Ba2OTe [P4/nmm] by r2SCAN+rVV10 → CBM effective mass 0.39 m_0
RaBaPo2 [Amm2] by HSE06 → computed band gap Eg 1.9 eV
Na2BeF4 (sodium beryllium fluoride) [I4/mmm] by r2SCAN0 → net magnetization 0.0 μB per atom
RbNa2VO4 [I-42m] by HSE06 → computed lowest direct bandgap 5.51 eV
RbBaBr3 (rubidium barium bromide) [R3c] by r²SCAN → optical permittivity ε_opt 2.59
Rb2ThF6 (rubidium thorium fluoride) [P-62m] by r²SCAN → net magnetization 0.0 μB per atom
B2AsSb [P-4m2], at 8 GPa by PBEsol+D3(BJ) → computed band gap Eg 0.7 eV
Al2BP3 [P3m1], -1.6% biaxial strain in the (0001) plane by GGA-PBEsol → frequency of the lowest Γ-point optical mode (negative values denote imaginary frequencies) 86.00 cm^-1, average lattice thermal conductivity at 300 K 36.69 W m-1 K-1, κph(300 K) perpendicular to the c axis 37.96 W m-1 K-1, phonon thermal conductivity along the c-axis at 300 K 34.17 W m-1 K-1, isotopically pure lattice thermal conductivity κ_pure at 300 K, averaged over x, y and z 36.90 W m-1 K-1
KNiF4 (potassium nickel fluoride) [C2/m] by PBE+U → largest local spin magnetic moment μ_spin 1.150 μB
orthorhombic NiGe [Pnma], (100) surface plane, film thickness 10.5 Å by GGA-PBE → electron work function 4.6 eV
Li3NbS4 (lithium niobium sulfide) [I-42m] by r²SCAN → decomposition energy ΔEd (compound minus competing phases) 18 meV per atom
RuCu2 intermetallic [I4/mmm], at the lattice parameters of RuAl2 by GGA-PBE → D(E) averaged from about 0.2 eV below to about 0.2 eV above EF 1.119 states/eV per atom, average vF 2.919 10⁵ m/s, spin polarization near EF -36.37 %, largest local spin magnetic moment μ_spin 1.115 μB
Ta2Ni3Ge (tantalum nickel germanide) [P63/mmc] by r²SCAN → maximum local magnetic moment 0.59 μB, μ_0M_s 0.44 T, abs(P(EF)) 3 %, FM stabilisation energy against the most favourable competing order 31.8 meV per magnetic atom
Nowotny–Juza LiZnP by PET-MAD-S 1.6 (machine-learned potential) → ΔHf -0.7 eV per atom
LuTiO3 (lutetium titanium oxide) [Pnma] by r2SCAN+rVV10 → maximum local magnetic moment 0.65 μB, μ_0M_s 0.21 T, FM stabilisation energy against the most favourable competing order 10 meV per magnetic atom
NiInO3 (nickel indium oxide) [R3] by r2SCAN+U → maximum local magnetic moment 1.56 μB, μ_0M_s 0.22 T, FM stabilisation energy against the most favourable competing order 16 meV per magnetic atom
6R-PbI2 [R-3m] by rev-vdW-DF2 → volume 47 Å³ per atom [measured: volume 41.84 Å³/atom (diffraction)]
Sc7Pb3 [I4/mmm] by r²SCAN → computed band gap Eg 0.0 eV
Nb3CN2 [I4/mmm] by GGA-PBEsol → elastic stiffness coefficient c33 703.4 GPa, elastic stiffness coefficient c44 113.1 GPa, isotropically averaged Drude plasma energy 8.729 eV, unscreened plasma energy in the basal plane 9.318 eV, Drude ħω_p (c-axis component) 7.413 eV, bulk resistivity × MFP, directional mean 5.543 10⁻¹⁶ Ω m²
CdTe (cadmium telluride), (001)-plane biaxial strain: +3.6% by GGA-PBEsol → bulk modulus K 37 GPa [measured: CdTe (zincblende, F-43m): bulk modulus 42 GPa (powder, high-pressure XRD)]
half-Heusler HfPdSn [F-43m] by B3PW91 → computed lowest direct band-gap energy E_dir 2.228 eV
CrB-type CaSi by r²SCAN → solar absorptivity of a planar surface 63 %, plasmonic quality factor −ε1/ε2 at 250 nm 0.33, power reflection coefficient at 250 nm 47 %, visible light transmittance of a film 10 nm thick 33 %
MoP [P-6m2], +4.5% biaxial strain in the (10-10) plane by r²SCAN → frequency of the lowest Γ-point optical mode (negative values denote imaginary frequencies) 341.1 cm^-1
half-Heusler TiIrSb by r2SCAN+rVV10 → εs 24
KYMn2O6 [Cmmm] by r²SCAN → net magnetization 0.0 μB per atom
WS2 (tungsten sulfide) [P63/mmc], nanosheet, layer count 3 by LDA → surface ionisation energy 5.4 eV [measured: WS2 (R3m): surface ionisation energy 5.74 eV (film, 1 layer)]
Ca3NSb [Pm-3m], +0.8% uniaxial strain along [001] by LDA (remark: doubtful: the gap is so narrow that the bands may be inverted) → CBM effective mass 0.11 m_0
LiBiTi2O6 [R3] by r²SCAN → volume 11 Å³ per atom
zavaritskite (BiOF) by r2SCAN, of the electrons alone, at long wavelengths → Δn 0.200, refractive index n 2.141 [measured: refractive index 2.213 (zavaritskite, at 589 nm)]
K2ThO3 (potassium thorium oxide) [C2/m] by r²SCAN → net magnetization 0.0 μB per atom
Ag2HgF4 (silver mercury fluoride) [P43212] by r2SCAN+rVV10 → mass density 8.24 g/cm^3, cohesive energy 2.83 eV per atom
GaAl2SbP2 [P3m1] by PET-OMat-S+D3(BJ) (machine-learned potential) → elastic stiffness coefficient c44 27.74 GPa, VRH Poisson's ratio 0.294, calculated Vickers hardness (empirical relation) 4.912 GPa, vL (polycrystal) 5.478 km/s, polycrystalline shear wave velocity 2.959 km/s, Debye temperature (elastic) 346.3 K